DFT results

PbZnO2 in Pnma (at 8 GPa) was studied in PBEsol (remark: without LO-TO splitting), where its highest phonon wavenumber at q = 0 (without LO–TO splitting) equals 523 cm⁻¹. AgBrCl in P21/m (-1% [010] uniaxial strain) was studied in GFN1-xTB (tight binding) (remark: doubtful: it relaxed to a cell whose proportions differ from the given one's by over 8%; without LO-TO splitting), where its highest phonon wavenumber at q = 0 (without LO–TO splitting) equals 212 cm⁻¹. Within r2SCAN, YOF in F-43m (on the lattice of LaOF) (remark: without LO-TO splitting) is found to have a highest phonon wavenumber at q = 0 (without LO–TO splitting) of 320 cm⁻¹. Within r2SCANh, BiNbO4 (bismuth orthoniobate) in Pnna (remark: without LO-TO splitting) is found to have a highest phonon wavenumber at q = 0 (without LO–TO splitting) of 902 cm⁻¹. Experiment gives it a highest zone-centre phonon of 894 cm⁻¹ (powder, Raman scattering at room temperature). Within r2SCAN+D3(BJ), As2OSeS in P1 (remark: without LO-TO splitting) is found to have a highest phonon wavenumber at q = 0 (without LO–TO splitting) of 738 cm⁻¹. VAu in Pmma (on the lattice of VPt) was studied in r2SCAN (remark: without LO-TO splitting), where its highest phonon wavenumber at q = 0 (without LO–TO splitting) equals 295 cm⁻¹. Within PBEsol, CaIn2O4 in Fd-3m (remark: without LO-TO splitting) is found to have a highest phonon wavenumber at q = 0 (without LO–TO splitting) of 580 cm⁻¹. FeOCl-type titanium nitride bromide was studied in rev-vdW-DF2 (remark: without LO-TO splitting), where its highest phonon wavenumber at q = 0 (without LO–TO splitting) equals 638 cm⁻¹. FeGa2Se4 in P-42m was studied in LDA (remark: not the ground state; without LO-TO splitting), where its highest phonon wavenumber at q = 0 (without LO–TO splitting) equals 267 cm⁻¹. Within BEEF-vdW, CsNa5As2 in Immm (remark: without LO-TO splitting) is found to have a highest phonon wavenumber at q = 0 (without LO–TO splitting) of 239 cm⁻¹. Within r2SCAN, YGa6 in P4/nbm (remark: has imaginary modes; without LO-TO splitting) is found to have a highest phonon wavenumber at q = 0 (without LO–TO splitting) of 262 cm⁻¹. Ni6InSb in P-6m2 was studied in vdW-DF2 (remark: without LO-TO splitting), where its highest phonon wavenumber at q = 0 (without LO–TO splitting) equals 217 cm⁻¹. Fr2LuAgBr6 in Fm-3m was studied in PBEsol (remark: without LO-TO splitting), where its highest phonon wavenumber at q = 0 (without LO–TO splitting) equals 184 cm⁻¹. Within LDA, Li3Ga in Fm-3m (remark: without LO-TO splitting) is found to have a highest phonon wavenumber at q = 0 (without LO–TO splitting) of 404 cm⁻¹. AgCu2Al4 in Cmmm was studied in PBEsol (remark: without LO-TO splitting), where its highest phonon wavenumber at q = 0 (without LO–TO splitting) equals 346 cm⁻¹. NiSn2 in Fm-3m was studied in PET-OMat-S (machine-learned potential) (remark: without LO-TO splitting), where its highest phonon wavenumber at q = 0 (without LO–TO splitting) equals 147 cm⁻¹. Within rVV10, Zr2PtS6 in P-3m1 (remark: without LO-TO splitting) is found to have a highest phonon wavenumber at q = 0 (without LO–TO splitting) of 338 cm⁻¹. GeCO2Cl in C2/m (on the lattice of PbCO2Cl) was studied in r2SCAN (remark: without LO-TO splitting), where its highest phonon wavenumber at q = 0 (without LO–TO splitting) equals 1698 cm⁻¹. Within r2SCAN, Ti4Ta4CrMo in P-1 (remark: without LO-TO splitting) is found to have a highest phonon wavenumber at q = 0 (without LO–TO splitting) of 263 cm⁻¹. Within PBEsol, La2YScO6 in P21/c (remark: without LO-TO splitting) is found to have a highest phonon wavenumber at q = 0 (without LO–TO splitting) of 628 cm⁻¹. Within PET-MAD-S 1.6+D3(BJ) (machine-learned potential), Zn2Hg4SSe5 in P3m1 (remark: without LO-TO splitting) is found to have a highest phonon wavenumber at q = 0 (without LO–TO splitting) of 305 cm⁻¹. Within r2SCAN, TaAlB4 in P6/mmm (remark: without LO-TO splitting) is found to have a highest phonon wavenumber at q = 0 (without LO–TO splitting) of 973 cm⁻¹. Within PBEsol, GaAsSiO in P4/nmm (with the lattice vectors of CrAsSiO) (remark: without LO-TO splitting) is found to have a highest phonon wavenumber at q = 0 (without LO–TO splitting) of 413 cm⁻¹. monoclinic FeNbO4 in P2/c was studied in r2SCAN+U (remark: without LO-TO splitting), where its highest phonon wavenumber at q = 0 (without LO–TO splitting) equals 807 cm⁻¹. When FeNbO4 (P2/c) is measured, the highest zone-centre phonon is 818 cm⁻¹ (monoclinic, ordered wolframite type, powder, Raman). Within PET-OMat-S (machine-learned potential), CoPtRu2Si5 in P3m1 (remark: without LO-TO splitting) is found to have a highest phonon wavenumber at q = 0 (without LO–TO splitting) of 388 cm⁻¹. Within PET-OMat-S (machine-learned potential), Y2Mn3CoPb4 in P-4m2 (remark: not the ground state; without LO-TO splitting) is found to have a highest phonon wavenumber at q = 0 (without LO–TO splitting) of 202 cm⁻¹. Within MACE-MPA-0 (machine-learned potential), TaPt in P4/nmm (remark: without LO-TO splitting) is found to have a highest phonon wavenumber at q = 0 (without LO–TO splitting) of 143 cm⁻¹. Within PBEsol, Al2B6N5P3 in P3m1 (remark: without LO-TO splitting) is found to have a highest phonon wavenumber at q = 0 (without LO–TO splitting) of 1078 cm⁻¹. Within PBEsol, Ag2Rh5 in I4/mmm (remark: without LO-TO splitting) is found to have a highest phonon wavenumber at q = 0 (without LO–TO splitting) of 239 cm⁻¹. Within PBEsol, InAl3Sb3As in R3m (remark: without LO-TO splitting) is found to have a highest phonon wavenumber at q = 0 (without LO–TO splitting) of 347 cm⁻¹. Within r2SCAN, SrCdO2 in Pnma (on the lattice of SrZnO2) (remark: without LO-TO splitting) is found to have a highest phonon wavenumber at q = 0 (without LO–TO splitting) of 611 cm⁻¹. Within r2SCAN+rVV10, W3Te4Se2 in P-6m2 (remark: without LO-TO splitting) is found to have a highest phonon wavenumber at q = 0 (without LO–TO splitting) of 292 cm⁻¹.